Task: estimate the HSE06+SOC result for electrons as charge carriers in Zr3Ni3Sb4 (I-43d, cubic).
Answer: S (600 K, doping 1e+18 cm⁻³) -398 uV/K, S (600 K, doping 1e+19 cm⁻³) -316 uV/K, S (600 K, doping 1e+20 cm⁻³) -140 uV/K and S (600 K, doping 1e+21 cm⁻³) -47 uV/K

Task: estimate the r2SCAN result for the CdS(10-10)–NiGe interface.
Answer: interface energy E_int 1.15 J m⁻²

Task: estimate the r2SCAN shifted to the HSE06 gap result for Li2TaNbOs2Si2 (P-4m2, tetragonal).
Answer: RI at 589 nm (polarization ⊥ c) 5.82 and refractive index along the c axis at 589 nm 5.84

Task: estimate the r2SCAN+rVV10 result for glassy Si0.68Al0.18Ca0.14OxNy (N/(N+O) = 0.25) (remark: a learned potential made the glass).
Answer: harmonic specific heat at 100 K 0.238 kJ/(kg K), harmonic specific heat at 150 K 0.393 kJ/(kg K), harmonic specific heat at 200 K 0.526 kJ/(kg K), harmonic specific heat at 250 K 0.636 kJ/(kg K), harmonic specific heat at 300 K 0.728 kJ/(kg K) and harmonic specific heat at 400 K 0.863 kJ/(kg K)

Q: What does r2SCAN give for the (10-10) surface of W2C (P-31m) (ending in half a plane of W2C over W2C)?
A: The surface relaxation Δz of the outer W atoms (relative to the slab center, outward positive) is -0.28 Å and the surface relaxation Δz of the outer C atoms (relative to the slab center, outward positive) is 0.07 Å.

Task: estimate the Boltzmann equation in r2SCAN result for chalcopyrite AgGaTe2 (temperature: 300).
Answer: mean κ_lat at T = 300 K obtained by solving the phonon Boltzmann equation with r2SCAN force constants 1.72 W/(m K), smallest eigenvalue of the κ_L tensor at 300 K (r2SCAN-BTE) 1.72 W/(m K), κ_L,max/κ_L,min at 300 K (r2SCAN, BTE) 1.00, average relative linewidth ⟨Γ/ω⟩ at 300 K from the r2SCAN phonon Boltzmann equation 3.11 % and off-diagonal share of the lattice thermal conductivity at 300 K from r2SCAN Boltzmann transport 4.96 %
Experimentally, AgGaTe2 (I-42d) has a thermal conductivity of 1.94 W/(m K) (polycrystal, 295 K, laser flash).

Q: What does r2SCAN+U+rVV10 give for CdI2-type VI2 (P-3m1, trigonal)?
A: The I local moment is 0.00 μB.

Q: What does r2SCAN+rVV10 give for La4Ni3Sb8 (I-42m)?
A: The average interband ε₂ between 800 and 2500 nm is 32.

Task: estimate the r2SCAN result for the (110) surface plane of Mg2Ti3O8 (C2/m, monoclinic) (top layer O, then O and MgTi).
Answer: surface relaxation Δz of the outer O atoms (relative to the slab center, outward positive) 0.06 Å

Task: estimate the r2SCAN+rVV10 with HSE06 band edges result for cuprite Cu2O(110) covered by rhombohedral LaSb5O12(10-14).
Answer: barrier height for holes going from the film to the substrate -1.92 eV and barrier height for electrons going from the substrate to the film 0.834 eV

Task: estimate the r2SCAN, from the optical spectrum result for La3Hg13 (Amm2).
Answer: free-carrier plasma energy 3.28 eV

Q: What does r2SCAN+U shifted to the HSE06 gap give for MnTaO4 (P2/c, monoclinic)?
A: The RI at 589 nm (along b) is 2.30, the real part of the refractive index for E ∥ a at 589 nm is 2.51 and the refractive index along the c axis at 589 nm is 2.58.

Task: estimate the r2SCAN result for Hf4MnN2 (Cmcm, orthorhombic).
Answer: magnetization M 0.00 μB per atom

Task: estimate the r2SCAN result for Ba2NF (R-3m, rhombohedral) (at a pressure of 2 GPa) (remark: doubtful).
Answer: average high-frequency dielectric constant 4.902 and static refractive index n(0) averaged over directions 2.214

Task: estimate the r2SCAN+rVV10 result for glassy Sn0.77Zr0.23O2 (remark: a learned potential made the glass).
Answer: harmonic specific heat at 500 K 0.462 kJ/(kg K) and harmonic specific heat at 600 K 0.478 kJ/(kg K)

Task: estimate the PBEsol+DMFT at 600 K result for Sc4TiN5 (I4/mmm).
Answer: relative DMFT spectral weight of the magnetic ions at the poorer gap edge (taken as 0 for no gap or a gap set by a wide band) 0.00 %

Task: estimate the r2SCAN result for Ag3Zn4 (Immm, orthorhombic).
Answer: reflectivity at 450 nm 67 %, reflectivity at 550 nm 72 %, reflectivity at 633 nm 74 % and reflectivity at 650 nm 75 %

Q: What does PBEsol give for ilmenite-type TiMnO3 (remark: not the ground state)?
A: The min. optical phonon freq. at Γ (imag. as negative) is 157.7 1/cm.

Task: estimate the r2SCAN result for Co4PtMn3 (R3m, rhombohedral).
Answer: DOS within ~0.2 eV of E_F 0.645 states/eV per atom, near-E_F spin polarization -51.33 % and largest local magnetic moment (spin contribution) 3.778 μB

Q: What does HSE06 give for InAlN2 (R-3m)?
A: The calculated band-gap energy is 3.11 eV.
Experiment gives Al0.5In0.5N (alloy, wurtzite, P63mc) an optical gap of 2.56 eV (film, sputtered on sapphire, degenerate n-type 10^20-10^21 cm-3, Burstein-Moss shifted).

Q: What does r2SCAN, from the optical spectrum give for LiMg3Hg (Cmcm, orthorhombic)?
A: The free-carrier plasma energy is 5.76 eV.

Q: What does r2SCAN give for a slab model of the (11-20) surface of CaLa2Ir (film thickness ~8 Å, plane indexed on the ordered lattice, Y replacing the outermost Ca atoms)?
A: The DOS within ~0.2 eV of E_F is 0.934 states/eV per atom, the near-E_F spin polarization is 7.26 % and the largest local magnetic moment (spin contribution) is 0.740 μB.

Task: estimate the LDA result for Fe7Pt2Pd5 (P4/mmm, tetragonal).
Answer: magnetization M 1.57 μB per atom

Q: What does r2SCAN give for Li2BeSiO4 (C2221, orthorhombic)?
A: The largest electro-optic tensor element r_ij is 0.14 pm/V, the largest product of the cubed refractive index and the Pockels coefficient is 0.59 pm/V and the maximum electro-optic figure of merit n³r/ε (ε along the field) is 0.11 pm/V.

Task: estimate the r2SCAN+rVV10 result for TlV5Se8 (Cm, monoclinic).
Answer: V/N 20.7 A^3/atom
Experimentally, TlV5Se8 (C2/m) has a volume of 19.62 Å³/atom (diffraction).

Q: What does PBEsol give for K2LuTlI6 (R3)?
A: The V/N is 44.5 A^3/atom.

Task: estimate the r2SCAN+rVV10 result for YBiPdSe3 (Cmcm, orthorhombic).
Answer: Se 4p orbital occupancy per atom 4.6 and E_F-referenced center of mass of the occupied Se 4p partial DOS -3.20 eV

Q: What does HSE06 give for oxygen at the nitrogen position (O_N) in antiperovskite Mg3BiN?
A: The ε(+1/0) − E_v is 1.26 eV and the E_c − ε(+1/0) is 0.00 eV.

Task: estimate the HSE06 result for clinopyroxene-type LiVO3.
Answer: calculated smallest direct gap 4.78 eV and bandgap calculated with spin–orbit coupling (SOC) 4.65 eV
As measured, LiVO3 (C2/c) has a band gap of 3.1 eV (powder, 295 K, diffuse reflectance).

Q: What does PBEsol give for a neutral Ta interstitial in Ta2W2Mo3P7 (P3m1) (56-atom cell)?
A: The DOS within ~0.4 eV of E_F is 0.399 states/eV per atom.

Q: What does MACE-MPA-0 (machine-learned potential) give for CdTlSbS (R3m, rhombohedral)?
A: The V/N is 32.5 A^3/atom.

Task: estimate the r2SCAN result for Sr6MgZn2 (Immm, orthorhombic).
Answer: Zn 3d orbital occupancy per atom 10 and E_F-referenced center of mass of the occupied Zn 3d partial DOS -7.24 eV